Computed values

Cs3F2Cl [#164] by DFT-PBEsol => static dielectric constant 8.5
ordered Zr0.5Ti2.5Zn2 [#123] by DFT-r2SCAN => unscreened plasma energy of free electrons 2.42 eV, least unscreened plasma energy over polarisations 1.00 eV, lowest plasmon 15.52 eV, plasmonic quality −ε1/ε2 at 633 nm 0.08, sunlight absorbed by an opaque piece 43 %, daylight through a 10 nm film 22 %
dititanium trisulfide (Ti2S3) [#12] by DFT-r2SCAN => volume 17.5 Å³/atom
(2 1 1) cubic cesium triiodogermanate surface [#221] by DFT-r2SCAN => surface ionization energy 5.29 eV
RbCdAuS2 [#13] by r2SCAN+rVV10 => electron mass (at 14° from the normal to the bc plane) 0.37 m_e, electron mass (along b) 0.40 m_e, electron mass (at 14° from c) 0.52 m_e
BiInAl2S6 [C2/c], holes by r2SCAN with spin–orbit coupling => Seebeck coefficient at 900 K (doping 1e+18 per cm³) 674 μV/K, Seebeck coefficient at 900 K (doping 1e+19 per cm³) 476 μV/K, Seebeck coefficient at 900 K (doping 1e+20 per cm³) 282 μV/K, Seebeck coefficient at 900 K (doping 1e+21 per cm³) 112 μV/K
Sr3La(CN2)2F5 [Cm], F migration by the vacancy mechanism, charge: -1, path: the easiest by r2SCAN on a learned potential's paths => migration barrier 0.74 eV
(10-10) Zr5Pb3O surface [#193], top layer Pb, then Zr by DFT-r2SCAN => work function 4.11 eV
olivine-type CaYbInS4 by r2SCAN+rVV10 => electron mass (along b) 4.2 m_e
CaTi4(AsO4)6 [#148], T/K = 300 by DFT-r2SCAN => lattice thermal conductivity within one 100 nm grain (a) 1.5 W/(m K), lattice thermal conductivity within one 100 nm grain (b) 1.5 W/(m K), lattice thermal conductivity within one 100 nm grain (c) 1.6 W/(m K)
Ba2SmMoO6 [#2] by DFT-HSE06 (remark: 4f levels left out) => calculated least direct gap 1.29 eV
tetragonal Rb2KInF6 by DFT-r2SCAN => gap slope with pressure 79.1 meV/GPa, calculated gap slope with log volume -2.92 eV, calculated least direct gap slope with log volume -4.30 eV, hydrostatic bulk modulus 36.9 GPa
K2ZnCl2F2 [#139] by DFT-r2SCAN => energy above hull 16 meV/atom, cohesive energy 3.48 eV/atom, density 3.06 g/cm³
erbium(10-11) [P63/mmc] on Ba2Bi2O5(011) [P21/c] by r2SCAN+rVV10 (remark: this method failed a lab check: work of separation) => work of separation 3.20 J/m²
KRhHfS3 [#11] by DFT-r2SCAN => permittivity at 633 nm (ε1) 4.8, permittivity at 633 nm (ε2) 2.7
Y3CuO6 [#2], missing Y atom (v(Y)), 2i site at (0.39, 0.47, 0.73) by r2SCAN with HSE06 band edges (remark: further charges may be stable) => transition level above valence band (+2/+1) 0.27 eV, transition level below conduction band (+2/+1) 1.99 eV, transition level above valence band (+1/0) 0.72 eV, transition level below conduction band (+1/0) 1.54 eV, transition level above valence band (0/-1) 1.22 eV, transition level below conduction band (0/-1) 1.04 eV
Zr2RuAl3 [R-3m] by DFT-PBEsol => lowest optical phonon at the zone centre (negative if imaginary) 104.4 cm⁻¹, resistivity from phonons at 300 K (in the basal plane) 83.54 μΩ cm, resistivity from phonons at 300 K (along c) 36.69 μΩ cm, electron-phonon coupling constant λ 0.681, electrons' mean free path at 300 K 2.895 nm
Pt3Sn(111) on BaO-ended BaZrO3(001) (cubic perovskite structure) by r2SCAN+rVV10 (remark: this method failed a lab check: a work of adhesion's change between two substrates) => work of separation 0.910 J/m², work of adhesion (at most twice the metal's surface energy) 0.907 J/m², contact angle 118 degrees
Rb2NaFeO4 [#5] by r2SCAN+U shifted to the HSE06 gap => refractive index at long wavelengths 1.83, electronic permittivity 3.37, refractive index at 589 nm 1.94, birefringence at long wavelengths 0.145, birefringence at 589 nm 0.186, onset of direct absorption at 1 per μm 2.35 eV
Rb2NaInI4 [#10], (100) biaxial strain, ε = +1.5% by DFT-r2SCAN => lowest optical phonon at the zone centre (negative if imaginary) 22.02 cm⁻¹, mean electronic relative permittivity 3.377, long-wavelength refractive index (mean over directions) 1.838
K2Hf(PO4)2 [#147] by DFT-HSE06 => calculated least direct gap 6.84 eV, calculated band gap with spin-orbit coupling 6.78 eV, calculated least direct gap with spin-orbit coupling 6.83 eV
chalcopyrite copper aluminum selenide by G0W0@HSE06 => excess of the least direct gap over the band gap by G0W0 from HSE06 0.00 eV
Zr2W [C2/m] by DFT-PBEsol => lowest optical phonon at the zone centre (negative if imaginary) 77.84 cm⁻¹
RbZn4As3 [#123] by DFT-r2SCAN => electron mass (in the ab plane) 0.15 m_e, electron mass (along c) 35 m_e
Pd2Pt9Ag [#123] by DFT-r2SCAN => magnetisation 0.080 T, spin polarisation at Fermi level -18 %
Ca3Mg2Pd4 [#12] by DFT-r2SCAN => colour CIELAB (L*) 79, colour CIELAB (a*) 4, colour CIELAB (b*) 10, colour CIELAB (C*) 11
Ba2Pd12Bi7 [#147] by DFT-r2SCAN => states at the Fermi level per eV per atom of its element (Ba 5d) 0.49, states at the Fermi level per eV per atom of its element (Pd 4d) 0.33, states at the Fermi level per eV per atom of its element (Bi 6s) 0.034, states at the Fermi level per eV per atom of its element (Bi 6p) 0.64
Ti2GeO6 [#72] by DFT-r2SCAN => mean electron effective mass 2.70 m_e
La2Cu4AsP3 [P-4m2] by DFT-r2SCAN => band centre from the Fermi level (filled shells, As 4s) -11.58 eV, electrons per atom (filled shells, As 4p) 3.7, band centre from the Fermi level (filled shells, As 4p) -4.25 eV, electrons per atom (filled shells, P 3p) 4.0, band centre from the Fermi level (filled shells, P 3p) -4.21 eV
CaNi2F6 [#162] by r2SCAN+U => energy above hull 15 meV/atom, density 3.95 g/cm³
monoclinic Cu2SiS3 by DFT-HSE06 => calculated least direct gap 2.46 eV, calculated band gap with spin-orbit coupling 2.45 eV; vs experiment: band gap = 2.56 eV (powder)
C12H9BrCl3NO [#2] by r2SCAN+rVV10 => distance to the next valence band 0.01 eV